{"compound": "tetragonal Al₂Se₅", "space_group": "I4/m", "system": "-0.5% biaxial strain in the (001) plane", "method": "WC", "calculated energy band gap [eV]": 1.56}
{"compound": "AlₓGa₁₋ₓN (x = 0.367)", "space_group": "P6₃mc", "system": "random alloy", "method": "HSE", "calculated energy band gap [eV]": 4.00}
{"compound": "Ga3Al5As8", "space_group": "R3m", "method": "HLE16", "calculated energy band gap [eV]": 1.37}
{"compound": "Cr3Si-type Ta₃Pt", "observed": "band gap = 0 eV (A15, a metal, no gap)", "method": "HISS", "calculated energy band gap [eV]": 0.00}
{"compound": "Rh4NiCu5", "space_group": "P3m1", "system": "on the lattice of Co4NiCu5", "method": "HSE", "calculated energy band gap [eV]": 0.00}
{"compound": "triclinic C₂₈H₁₆N₄O₂S₂", "space_group": "P1̄", "method": "HSE", "calculated energy band gap [eV]": 0.75}
{"compound": "orthorhombic K₂AsTe₂", "space_group": "Pnma", "method": "HSE", "calculated energy band gap [eV]": 1.68}
{"compound": "tetragonal TiCo₄Ge₃", "space_group": "I4/mmm", "system": "+2.4% biaxial strain in the (001) plane", "method": "r²SCAN", "calculated energy band gap [eV]": 0.00}
{"compound": "triclinic C₅H₁₅NO₆P₂", "space_group": "P1̄", "method": "HSE", "calculated energy band gap [eV]": 7.97}
{"compound": "monoclinic Be₂GeCl₆", "space_group": "C2/c", "method": "HSE", "calculated energy band gap [eV]": 4.31}
{"compound": "triclinic C₈H₁₁N₃O₄Zn", "space_group": "P1̄", "method": "HSE", "calculated energy band gap [eV]": 4.16}
{"compound": "tetragonal Tl₂SCl₄IBr", "space_group": "I4mm", "method": "HSE", "calculated energy band gap [eV]": 2.18}
{"compound": "monoclinic Ba₂P₂Se₆", "space_group": "P2₁/c", "method": "HSE", "calculated energy band gap [eV]": 3.13}
{"compound": "tetragonal Cd₄BeSe₅", "space_group": "I4̄", "method": "HSE", "calculated energy band gap [eV]": 1.97}
{"compound": "monoclinic Fr₂NaAgS₂", "space_group": "C2/m", "method": "TASK", "calculated energy band gap [eV]": 3.41}
{"compound": "Ca4SnGeP4", "space_group": "Cm", "method": "HSE", "calculated energy band gap [eV]": 0.69}
{"compound": "rhombohedral InGaZnO₄", "space_group": "R3m", "system": "-1% biaxial strain in the (10-10) plane", "observed": "unstrained InGaZnO4 (R-3m): band gap = 3.27 eV (powder, optical gap)", "method": "HSE", "calculated energy band gap [eV]": 2.99}
{"compound": "rhombohedral Al₄C₃", "observed": "band gap = 2.0 eV (approximate value)", "method": "CAM-B3LYP", "calculated energy band gap [eV]": 5.46}
{"compound": "tetragonal GaBP₂", "space_group": "P4̄m2", "system": "+1.2% biaxial strain in the (110) plane", "method": "PBE0", "calculated energy band gap [eV]": 1.60}
{"compound": "CaIrCuSi2", "space_group": "I-4m2", "method": "r²SCAN", "calculated energy band gap [eV]": 0.00}
{"compound": "triclinic C₁₄H₁₄N₄O₄", "space_group": "P1̄", "method": "HSE", "calculated energy band gap [eV]": 3.14}
{"compound": "tetragonal Tl₂AgZnF₆", "space_group": "I4/mmm", "method": "HSE", "calculated energy band gap [eV]": 2.12}
{"compound": "monoclinic NaV₂O₄", "space_group": "C2/c", "method": "PBE0", "calculated energy band gap [eV]": 2.18}
{"compound": "kieserite-type MnSeO₄·H₂O", "method": "HSE", "calculated energy band gap [eV]": 3.85}
{"compound": "BiMnVO5", "space_group": "P-1", "observed": "band gap = 1.8 eV (powder, diffuse reflectance)", "method": "HSE", "calculated energy band gap [eV]": 2.27}
{"compound": "Ca2Ir2AlSi", "space_group": "P4mm", "method": "HSE", "calculated energy band gap [eV]": 0.00}
{"compound": "rhombohedral InSnCl₃", "space_group": "R3̄", "method": "DD-r2SCANH with spin-orbit coupling", "calculated energy band gap [eV]": 4.01}
{"compound": "trigonal LiPdIO₆", "space_group": "P3̄1c", "method": "HSE", "calculated energy band gap [eV]": 3.39}
{"compound": "K3Ta2AsS11", "space_group": "Cc", "system": "on the r2SCAN structure", "observed": "optical gap = 2.21 eV (powder, electronic absorption spectroscopy)", "method": "G0W0 from HSE06", "calculated energy band gap [eV]": 3.57}
{"compound": "tetragonal Li₂GaScO₄", "space_group": "I4̄", "system": "on the lattice of Li2GaAlO4", "method": "HSEsol", "calculated energy band gap [eV]": 6.33}
{"compound": "rhombohedral TiRhCoGe", "space_group": "R3m", "method": "GGA-PBEsol", "calculated energy band gap [eV]": 0.28}
{"compound": "tetragonal Na₄H₈InBO₈Cl₂", "space_group": "P4̄m2", "method": "HSE", "calculated energy band gap [eV]": 5.47}